Computed values

Task: estimate the GAM result for BaFe₂P₂O₈ (R3̄) (remark: doubtful: it includes the strain energy of another functional's geometry).
Answer: enthalpy of formation -1.98 eV per atom

Q: What does DD-RSH-CAM give for F on O's site in monoclinic ZrO2 (P21/c) (site 4e at 0.43 0.17 0.66) (remark: further charges may be stable)?
A: The charge-state transition level (+1/0) referenced to the VBM is 5.77 eV and the charge-state transition level (+1/0) under the CBM is 0.39 eV.

Q: What does DFT (r2SCAN) give for Sr₃Ir₄Sn₄ (I4̄3m)?
A: The mean vibrational wavenumber of the Sr sublattice is 102 cm-1, the mean vibrational wavenumber of the Ir sublattice is 118 cm-1 and the mean vibrational wavenumber of the Sn sublattice is 141 cm-1.

Q: What does r2SCAN shifted to the HSE06 gap give for Pb₂VO₂(SeO₃)₂Cl (P2₁)?
A: The theoretical absorption onset relative to the band gap is 0.58 eV, the E_onset (direct absorption, α = 10/μm) is 3.82 eV, the direct-transition absorption coefficient α(589 nm) is 0.00 per μm and the ideal solar cell efficiency for a 0.5 μm thick absorber with direct absorption only is 5.7 %.

Task: estimate the DFT (r2SCAN) result for TaNi₄Au (F4̄3m).
Answer: Bader partial charge averaged over Ta sites 1.55 e, Bader partial charge averaged over Ni sites -0.22 e and Bader partial charge averaged over Au sites -0.68 e

Task: estimate the r2SCAN+rVV10 result for Rb₃PaPu₂Se₆ (C2/m).
Answer: enthalpy of formation -1.76 eV per atom

Q: What does r2SCAN+rVV10 with HSE06 band edges give for a HfS₂/MoTeS van der Waals heterostructure?
A: The conduction band discontinuity ΔEc (positive if higher in HfS₂) is -0.111 eV.

Q: What does r2SCAN+D3(BJ) give for Hf3Sc3Ru4Ga2 (I4/mmm)?
A: The theoretical VBM–CBM gap is 0.00 eV.

Q: What does mTASK give for Ga2Al2N3Sb (Cmm2)?
A: The density of states within about 0.2 eV of the Fermi energy is 0.235 states/eV per atom.

Q: What does r2SCAN+rVV10 give for CsLiNbCl₆ (P3̄1c)?
A: The distance to the convex hull is 68 meV atom⁻¹, the crystal binding energy relative to isolated atoms is 3.78 eV per atom and the ρ is 2.67 g/cm3.

Q: What does DFT (r2SCAN) give for YMnSe₃ (Pnma)?
A: The average Bader volume of Y is 15.3 Å³, the average Bader volume of Mn is 11.1 Å³ and the average Bader volume of Se is 27.0 Å³.

Q: What does DFT-PBEsol give for CuAu-ordered CuInS₂ (P4̄m2) (+0.8% (001) biaxial strain)?
A: The reflectance at 589 nm is 25.90 %, the n(589 nm) is 2.807, the k (589 nm) is 0.811, the n(193 nm) is 1.810 and the k (193 nm) is 1.759.
Experiment gives unstrained CuInS2 (chalcopyrite, I-42d) a refractive index of 2.6.

Q: What does MS2 give for BaIrGe3 (I4mm) (remark: doubtful: it includes the strain energy of another functional's geometry)?
A: The enthalpy of formation is -0.55 eV per atom.

Task: estimate the a Pourbaix diagram (r2SCAN, with tabulated energies of ions and oxides) result for Y₃Cu₄ (Immm) (pH: 7).
Answer: Pourbaix decomposition energy at pH 7 and 1.23 V 4.79 eV per atom, atomic fraction lost to dissolution or gas evolution at pH 7 and 1.23 V (excluding O and H) 43 % and Pilling–Bedworth ratio for the O-containing solids formed at pH 7 and 1.23 V 0.6

Q: What does r2SCAN+rVV10 and r2SCAN give for Ba₂OS (Pmn2₁)?
A: The electron–LO-phonon coupling constant αe is 2.37, the polaronic binding energy of a conduction electron is 95 meV, the m*_pol (electron) is 0.83 mₑ, the hole Fröhlich parameter αh is 3.51 and the stabilisation energy of the hole polaron is 144 meV.

Task: estimate the DFT (r2SCAN) result for Fe3SnGe2 (P6/mmm).
Answer: real part ε1 of the complex permittivity for 633 nm light 0.25 and ε″(633 nm) 19

Q: What does PET-MAD-S 1.6 (machine-learned potential) give for CaAgAsS₄ (I4̄) (100% unlike-species pairs, I4̄ ordering) (remark: doubtful: it relaxed to a cell whose proportions differ from the given one's by over 8%)?
A: The V/N is 27.3 A^3/atom.

Task: estimate the DFT (r2SCAN) result for half-Heusler ScRhTe (111) (terminated by half a plane of Te over Sc, from the bulk band edges).
Answer: surface electron affinity χ 3.65 eV

Task: estimate the hybrid DFT (HSE06) result for Cs₂RbKHf₂Mo₂N₈ (P2₁).
Answer: enthalpy of formation -0.76 eV per atom

Q: What does hybrid DFT (HSE06) give for AuO (P2₁/c)?
A: The theoretical VBM–CBM gap is 0.93 eV.

Task: estimate the DFT (r2SCAN) result for La₅SnGe₂ (I4/mcm).
Answer: modulus of rigidity (G) 26.9 GPa, Young modulus 67.7 GPa, Poisson's ratio σ 0.26, ρ 6.30 g/cm3, bulk modulus B 46.2 GPa and universal anisotropy index A^U 0.13

Task: estimate the DFT (r2SCAN) result for CaLaY2 (R-3m).
Answer: zz component of the Ca electric-field-gradient tensor in its principal axis system -1.96 ×10²¹ V/m², asymmetry parameter of the electric field gradient at Ca 0.00, unsigned quadrupole coupling constant (QCC) of Ca 1.93 MHz, highest zero-field quadrupole resonance frequency of the Ca nuclei 0.415 MHz and zz component of the Y electric-field-gradient tensor in its principal axis system 1.90 ×10²¹ V/m²

Task: estimate the DFT (r2SCAN) result for SbSiTe₃ (R3̄).
Answer: magnetic moment 0.00 μB/atom

Q: What does DFT (r2SCAN) give for CaAu₆Sb₂ (C2/m)?
A: The free-carrier plasma energy without interband screening is 4.21 eV, the unscreened plasma energy (minimum over polarisation directions) is 3.50 eV, the lowest volume plasmon energy Ep is 11.04 eV, the −ε1/ε2 at 633 nm is 0.27, the αs (opaque sample) is 39 % and the visible transmittance T_vis at a film thickness of 10 nm is 24 %.